Simulation summary

At2 Br1 [C2] by r2SCAN + SOC -> valence spin splitting 27 meV, valence spin splitting coefficient α 0.20 eV Å, conduction spin splitting 190 meV
C1 S14 [R3̄m], under 0.5 GPa by HSE06+D3 -> volume 26.0 Å³/atom; vs measured: C1 S14 (R-3m) at ambient pressure: volume 25.30 Å³/atom (diffraction)
K4 Mn1 S4 [P4₂/nmc] by r2SCAN+rVV10 -> net moment 0.33 μB/atom
Cs3 Ho3 Pu1 S8 [R3̄m] by r2SCAN+rVV10 -> nearest neighbours (Pu–S) 2.71 Å, nearest neighbours (Ho–S) 2.73 Å, nearest neighbours (Cs–S) 3.48 Å
Ca3ZrSi2O9 [P21/c], N on O's site, site 4e at 0.38 0.61 0.73 by HSE06 -> transition level above valence band (+1/0) 0.93 eV, transition level below conduction band (+1/0) 5.40 eV, transition level above valence band (0/-1) 2.13 eV, transition level below conduction band (0/-1) 4.21 eV
O8 V3 Zn2 [C2/m] by r2SCAN+U -> nearest neighbours (V–O) 1.81 Å, nearest neighbours (Zn–O) 1.94 Å
P6/mmm LaZn₅ (101̄0)/Fm3̄m Co₂FeAl (110) interface by r2SCAN+rVV10 -> work of separation 3.32 J/m², shortest distance across 2.38 Å, contact potential -0.56 eV
B2 Nb1 O6 Rb1 [Pmn2₁] by r²SCAN -> volume 14.1 Å³/atom; vs measured: B2 Nb1 O6 Rb1 (Pc): volume 13.71 Å³/atom (diffraction)
K1 O4 Pb1 V1 [Pnma] by HSE06 -> electronic permittivity 3.89, refractive index 1.97, birefringence 0.078, reflectance below the gap 0.107, electronic polarisability 13.2 Å³ per formula unit
MnTaTe4 [P-3m1] by r2SCAN+rVV10 -> energy of formation -0.38 eV/atom
Br1 Cl1 H1 Rb3 [P2₁/m] by r2SCAN+rVV10 -> mean Bader charge (Rb) 0.82 e, mean Bader charge (H) -0.77 e, mean Bader charge (Br) -0.84 e, mean Bader charge (Cl) -0.86 e
Al9 Ba1 Ir2 [P6/mmm] by r²SCAN (remark: metallic, and in good metals electrons carry most of the heat) -> bulk over shear modulus 1.53, longitudinal sound speed 5.67 km/s, transverse sound speed 3.35 km/s, mean sound speed 3.71 km/s, Debye temperature 411 K, minimum lattice thermal conductivity 0.95 W/(m K)